First-principles data

magnesium cadmium mercury selenide (MgCd2HgSe4) (space group P3m1)
functional: HISS+SOC
calculated band gap: 1.39 eV

CuBTe2 (space group Pna2_1)
functional: r²SCAN+rVV10
calculated band gap: 1.12 eV

In4Al2P5As (space group P3m1)
functional: HSE06
calculated band gap: 1.57 eV

C9H9N3O6 (space group P-1)
functional: HSE06
calculated band gap: 3.42 eV

zirconium tungstate (ZrW2O8) (space group C2/m)
functional: HSEsol
calculated band gap: 4.34 eV
lab value: ZrW2O8 (P213): band gap = 4.0 eV

C11H10N2O2S2 (space group P-1)
functional: HSE06
calculated band gap: 3.26 eV

yttrium gallium nitride (Y4GaN3) (space group P6_3/mmc)
functional: HSE06
calculated band gap: 0.00 eV

Cd-Au-Ag compound Cd3Au3Ag2 (space group C2/m)
functional: HSE12s
calculated band gap: 0.00 eV

sodium cadmium silicide (Na6CdSi2) (space group C2/m)
functional: HSE06
calculated band gap: 0.16 eV

cesium mercury antimonide (CsHgSb) (space group I4/mmm)
functional: HSE06
calculated band gap: 0.73 eV

Mn2AlB4 (space group Immm)
functional: r2SCAN
calculated band gap: 0.00 eV

GaPoI (space group Pnnm)
functional: r²SCAN+rVV10
calculated band gap: 1.49 eV